First-principles data

According to r²SCAN+U, Co2La3O12SrTi2 in C222 has a magnitude of e²qQ/h at the Co site of 115 MHz, a highest NQR transition frequency for Co of 22.4 MHz, a main component Vzz of the EFG tensor at Ti of -0.68 ×10²¹ V/m², a titanium electric field gradient (EFG) asymmetry parameter of 0.19, a magnitude of e²qQ/h at the Ti site of 4.09 MHz and a highest NQR transition frequency for Ti of 0.873 MHz. At the r2SCAN level, cubic Laves phase HfNi2 shows an imaginary dielectric function ε2 (interband only) at 0.5 eV of 61, an imaginary dielectric function ε2 (interband only) at 0.75 eV of 44, an imaginary dielectric function ε2 (interband only) at 1 eV of 47, an imaginary dielectric function ε2 (interband only) at 1.25 eV of 51, an imaginary dielectric function ε2 (interband only) at 1.5 eV of 62 and an imaginary dielectric function ε2 (interband only) at 2 eV of 28. According to r2SCAN, Ga5Ti3 in Pmmm has a density of states within about 0.2 eV of the Fermi energy of 0.464 states/eV per atom. According to HSE06 + spin-orbit coupling, electron carriers in GeInSe in R-3m has a peak relaxation-time-normalized power factor at 600 K with S at least 100 μV K⁻¹ in absolute value of 2.9 ×10¹⁰ W/(m K² s) and a peak relaxation-time-normalized power factor at 900 K with S at least 100 μV K⁻¹ in absolute value of 6.3 ×10¹⁰ W/(m K² s). According to r²SCAN+rVV10 shifted to the HSE06 gap, Cl6CsRuTl in P312 has a direct absorption onset at α = 10 μm⁻¹ of 1.45 eV. According to r²SCANh, L21 InPd2Zr has a length of lattice vector a of 6.568 Å. Measurements on it find a = 6.536 Å (polycrystal, powder XRD). According to r²SCAN+rVV10, tetragonal In(101) on top of hexagonal WN(10-12), fit 4 has a shortest interatomic distance across the interface of 2.81 Å and a junction contact potential of -0.396 eV. According to Boltzmann equation in r²SCAN, Au2MgO4Pt in C2/m (temperature: 300, grain: 20) has an isotropic average of the lattice thermal conductivity tensor at 300 K (Boltzmann transport, r2SCAN meta-GGA) of 23.84 W m⁻¹ K⁻¹, a smallest principal value of the lattice thermal conductivity tensor at 300 K from the Boltzmann transport equation with r²SCAN of 11.81 W m⁻¹ K⁻¹, a ratio of maximum to minimum directional lattice thermal conductivity at 300 K from the Boltzmann transport equation with the r2SCAN functional of 2.71, a mean ratio of phonon line width to phonon frequency at 300 K (DFT-BTE, r2SCAN) of 0.72 %, a ratio of coherence conductivity κc to total lattice thermal conductivity κL at 300 K (BTE with the r2SCAN functional) of 0.43 % and an average lattice thermal conductivity at 300 K for a grain size of 20 nm (r2SCAN) of 6.42 W m⁻¹ K⁻¹. At the r2SCAN level, Y2Zn3In in Fmmm shows a N(EF) of 0.54 per eV per atom. At the r²SCAN+rVV10 level, La4SbTe2Se in P2/m (at 300 K) (remark: metallic, and in good metals electrons carry most of the heat; the lattice part leaves out scattering by electrons, so may be too high) shows a lattice heat conductivity of 15 W m⁻¹ K⁻¹, a lattice thermal conductivity κl in the absence of isotopic disorder of 16 W m⁻¹ K⁻¹, a lattice thermal conductivity including grain-boundary scattering (100 nm grains) of 9.2 W m⁻¹ K⁻¹, a thermal diffusivity due to phonons of 12 mm²/s, a CV per unit volume of 1.24 MJ/(m³ K) and an anharmonic phonon linewidth as a percentage of phonon frequency (weighted by heat capacity) of 0.63. According to r2SCAN, AuCuZn6 in P-1 has a shear elastic modulus of 39.5 GPa, a Young's modulus (Y) of 105 GPa, a Poisson ratio (ν) of 0.33, a calculated density of 9.40 g/cm^3, an incompressibility K of 105 GPa and a universal anisotropy index (5G_V/GR + KV/KR − 6) of 0.30. According to MACE-MPA-0 (machine-learned potential), As2OSr4 in I4mm has a bulk elastic modulus of 48 GPa. According to r²SCAN+U, C2FeLi6MnO14P2 in Pm has a formation energy from the elements of -2.25 eV per atom. According to r²SCAN+U, monoclinic double perovskite CoO6Sr2W has a root-mean-square displacement of Sr along one axis at 0 K of 0.042 Å, a root-mean-square displacement of Co along one axis at 0 K of 0.039 Å, a root-mean-square displacement of W along one axis at 0 K of 0.026 Å and a root-mean-square displacement of O along one axis at 0 K of 0.059 Å. According to r2SCAN, C2GaMgV4 in P-6m2 has a product of resistivity and electron mean free path along the least favourable axis of 61.7 ×10⁻¹⁶ Ω m². According to r²SCAN+rVV10, Cs2S4W in Pnma has an energy above the convex hull of 0.0 meV atom⁻¹, a cohesive energy Ec of 4.40 eV per atom, a calculated density of 4.16 g/cm^3 and a formation energy per atom including spin-orbit coupling of -1.212 eV per atom. According to LDA, GeNi3Si2 in Pmm2 (+6.75% [001]/[100] shear strain) has a density of states within about 0.4 eV of the Fermi energy of 0.307 states/eV per atom, an elastic strain energy of 18.55 meV atom⁻¹ and a shear stress τ of 7.533 GPa. At the r²SCAN + spin-orbit coupling level, H2Li2Pt in Immm (remark: The undoped crystal's own electrons and holes change the coefficient by 10 μV/K or more up to 10²¹ per cm³ at 300 K, up to 10²¹ at 600 K and up to 10²¹ at 900 K, and the second set's often at heavier doping and lower temperature too. Those values hang on the overlap, and on giving electrons and holes the same relaxation time. r2SCAN can close a real gap. HSE06 gives these bands no gap) shows an intrinsic Seebeck coefficient along the a axis at 300 K of 15 μV K⁻¹, an intrinsic Seebeck coefficient along the a axis at 600 K of 29 μV K⁻¹, an intrinsic Seebeck coefficient along the a axis at 900 K of 38 μV K⁻¹, an intrinsic Seebeck coefficient along the b axis at 300 K of -5 μV K⁻¹, an intrinsic Seebeck coefficient along the b axis at 600 K of -10 μV K⁻¹ and an intrinsic Seebeck coefficient along the b axis at 900 K of -16 μV K⁻¹. According to rVV10, the neutral point defect H_i in Pt2S2SeTe in P3m1 (36-atom supercell) has a density of states within about 0.4 eV of the Fermi energy of 0.287 states/eV per atom. According to r2SCAN, Cd2Ge2As3P in C2 has a calculated density of 5.30 g/cm^3, an energy relative to competing phases of 2 meV atom⁻¹ and a cohesive energy Ec of 2.89 eV per atom. According to r2SCAN, Ni2PtZr in P4/mmm has a ⟨q_Bader⟩(Zr) of 1.74 e, a ⟨q_Bader⟩(Ni) of -0.28 e and a ⟨q_Bader⟩(Pt) of -1.18 e. According to PBEsol, RhRu3 in P63/mmc has a net magnetization of 0.00 Bohr magnetons per atom. According to r²SCAN+rVV10, Cd4Se3Te in R3m has an avg. Bader vol. (Cd) of 22.8 Å³, an avg. Bader vol. (Te) of 41.9 Å³ and an avg. Bader vol. (Se) of 35.3 Å³. According to r2SCAN, AlCa2Pd2 in Immm has a stiffness matrix element C44 of 21.1 GPa, a stiffness matrix element C55 of 25.3 GPa and a stiffness matrix element C66 of 38.0 GPa.